orthorhombic HfMnBa2Te5 (#36) by HSE06 -> calculated least direct gap 0.90 eV
Ti3PdAg2 (P4/mmm) by r²SCAN+D3(BJ)-ATM -> formation energy -0.13 eV per atom
(001) orthorhombic PtV2 surface (#69), d_slab = 17.6 Å by optB88-vdW -> density of states within about 0.2 eV of the Fermi level 1.366 states/eV per atom
orthorhombic Pt2CoS4 (#74), V_Pt^0 defect, 4e (0, 0.25, 0.63), Pt-rich environment by r2SCAN -> formation energy 0.61 eV
monoclinic Na2SrMgP2O8 (#15) by r2SCAN -> mean on site force constant (Na) 50 N/m, mean on site force constant (Sr) 104 N/m, mean on site force constant (Mg) 172 N/m, mean on site force constant (P) 1042 N/m, mean on site force constant (O) 333 N/m
monoclinic Ge2SiS4 (#14), hole transport by r²SCAN + SOC -> Seebeck coefficient at 900 K (doping 1e+18 per cm³) 740 μV/K, Seebeck coefficient at 900 K (doping 1e+19 per cm³) 542 μV/K, Seebeck coefficient at 900 K (doping 1e+20 per cm³) 343 μV/K, Seebeck coefficient at 900 K (doping 1e+21 per cm³) 148 μV/K
BaZn2InSn (P4/nmm) by r2SCAN -> interband ε2 (0.5 eV) 30, interband ε2 (0.75 eV) 19, interband ε2 (1 eV) 15, interband ε2 (1.25 eV) 17, interband ε2 (1.5 eV) 19, interband ε2 (2 eV) 20
benitoite-type TiBaSi3O9 by PBE0 -> bulk modulus 120 GPa; vs expt.: bulk modulus 117.9 GPa (benitoite, low-pressure hexagonal, single crystal, single-crystal X-ray diffraction compression)